monoclinic Bi(IO3)(SO4) [P2_1/c] by a learned potential, harmonic, on a structure that the potential relaxed and DFT didn't -> lowest Γ-point optical phonon frequency from a machine-learned potential (negative if imaginary) 44 cm^-1, highest Γ-point phonon frequency without LO-TO splitting (machine-learning potential) 1193 cm^-1, lowest phonon frequency at cell-doubling wavevectors from a machine-learning potential (negative if imaginary) 28 cm^-1, most negative phonon frequency (MLIP, 0 if no imaginary modes) 0 cm^-1, highest phonon frequency from a machine-learned interatomic potential 1251 cm^-1, mean phonon frequency ⟨ω⟩ (MLIP) 429 cm^-1
cubic Mg2Ni6C [Fm-3m] by DFT (r2SCAN) -> EFG tensor eigenvalue Vzz for Mg 0.00 ×10²¹ V/m², EFG tensor eigenvalue Vzz for Ni 1.78 ×10²¹ V/m², asymmetry parameter of the electric field gradient at Ni 0.00, magnitude of e²qQ/h at the Ni site 6.99 MHz, highest zero-field quadrupole resonance frequency of the Ni nuclei 3.50 MHz, EFG tensor eigenvalue Vzz for C 0.00 ×10²¹ V/m²
hexagonal Rb3AuO [P6_3/mmc] by r²SCAN+rVV10 -> EFG tensor eigenvalue Vzz for Rb 5.83 ×10²¹ V/m², asymmetry parameter of the electric field gradient at Rb 0.48, magnitude of e²qQ/h at the Rb site 18.8 MHz, highest zero-field quadrupole resonance frequency of the Rb nuclei 9.76 MHz, EFG tensor eigenvalue Vzz for O -2.67 ×10²¹ V/m², asymmetry parameter of the electric field gradient at O 0.00
rhombohedral CaMg2WO6 [R3] by DFT (r2SCAN) -> mean Bader charge on calcium atoms 1.60 e, mean Bader charge on magnesium atoms 1.76 e, mean Bader charge on tungsten atoms 3.15 e, mean Bader charge on oxygen atoms -1.38 e
rhombohedral Sn2TeI2 [R-3m] by r²SCAN+rVV10 shifted to the HSE06 gap -> static refractive index n(0) 3.52, high-frequency dielectric constant 12.4, refractive index n (λ = 589 nm) 4.73, long-wavelength refractive-index anisotropy 0.192, birefringence at a wavelength of 589 nm 0.227, direct-transition absorption onset at α = 1 × 10⁴ cm⁻¹ 1.64 eV
(001) tetragonal RuAl2 surface [I4/mmm], film 8.4 angstroms in thickness by DFT-LDA (remark: doubtful: it includes the strain energy of another functional's geometry) -> E_surf 1.88 J/m2
Ca4BiAsO [I4mm] by r²SCAN shifted to the HSE06 gap -> theoretical absorption edge offset above Eg 0.20 eV, direct-transition absorption onset at α = 10 × 10⁴ cm⁻¹ 2.58 eV, direct-transition absorption coefficient α(589 nm) 4.8 per μm, ideal solar cell efficiency for a 0.5 μm thick absorber with direct absorption only 20.9 %
Cmcm TiSi2(010) on F-43m BeS(110) by r²SCAN+rVV10 (remark: this method failed a lab check: work of separation) -> work of separation 1.07 J/m2
Bi6TiO8(PO4)2 [C2] by r²SCAN shifted to the HSE06 gap -> index of refraction at 589 nm along a principal axis tilted 31° from a 2.18, refractive index for 589 nm light polarised parallel to the b-axis 2.21, refractive index (589 nm, 11° from c) 2.25
α-Mg3Bi2 [P-3m1] by r²SCAN+rVV10 -> shear elastic modulus 18 GPa, tensile modulus 48 GPa; vs measured: shear modulus 13.4 GPa (resonant ultrasound spectroscopy), Young's modulus 36 GPa (by resonant ultrasound spectroscopy)
trigonal Y3NiGa3Si2 [P31m], neutral Si-on-Ga antisite defect (Si_Ga), 27-atom cell, chemical potentials of the pure elements by DFT (r2SCAN) -> defect formation energy 0.42 eV
AuSn (10-11)/GaAs (110) by r²SCAN+rVV10 (remark: this method failed a lab check: work of separation) -> work of separation 0.95 J/m2
rhombohedral ordered In0.4Al0.6N [R3m] by DFT (PBEsol) (remark: doubtful) -> direction-averaged optical dielectric constant 6.030, mean long-wavelength refractive index 2.456
orthorhombic Cr3C [Pnma] by DFT (r2SCAN) -> elastic modulus c11 466 GPa, elastic modulus c12 137 GPa, elastic modulus c13 109 GPa, elastic modulus c22 420 GPa, elastic modulus c23 107 GPa, elastic modulus c33 240 GPa
Nb4Al2C [Fd-3m] by DFT (r2SCAN) -> bulk modulus 196 GPa
triclinic CsRuHBr6 [P-1] by hybrid DFT (HSE06) -> theoretical band gap Eg 1.48 eV
monoclinic MgAg2SnSSe3 [Cm] by PET-OMat-S (machine-learned potential) -> lowest q = 0 optical phonon frequency ν_opt (minus sign if imaginary) 32.51 cm^-1
orthorhombic Mg6PdIn5 [Cmmm] by DFT (r2SCAN) -> plasma energy 6.89 eV, Fermi-surface rms average of vF 10.4 ×10⁵ m/s, λ × ρ0 11.7 ×10⁻¹⁶ Ω m², plasma frequency along the direction where it is lowest 6.30 eV, largest principal value of ωp 7.48 eV, ρλ along the most favorable axis 10.4 ×10⁻¹⁶ Ω m²
tetragonal Cs2AgHgCl6 [I4/mmm] by r²SCAN+rVV10 -> Ag spin moment magnitude (with SOC) 0.28 Bohr magnetons
hexagonal RhCo3 [P-6m2], uniaxial [0001] strain of +1% by CHGNet 0.3.0 (machine-learned potential) -> total energy per atom referenced to zero strain 0.868 meV atom⁻¹, uniaxial stress (+ tensile, − compressive) 2.207 GPa
beta-Na2ThF6 by hybrid DFT (HSE06) -> theoretical band gap Eg 9.07 eV
monoclinic CeS2Cl2 [C2/m] by r²SCAN+rVV10 -> mean Bader charge on cerium atoms 2.04 e, mean Bader charge on sulfur atoms -0.38 e, mean Bader charge on chlorine atoms -0.63 e
orthorhombic Rb2V2Br5Cl [Amm2] by DFT-LDA (remark: not the ground state) -> magnetic moment per atom 0.60 μB/atom
TiS3 [P21/m], on the r2SCAN+rVV10 structure by G0W0@PBE -> theoretical direct gap Eg^dir 1.05 eV; vs measured: band gap 1.07 eV (optical absorption)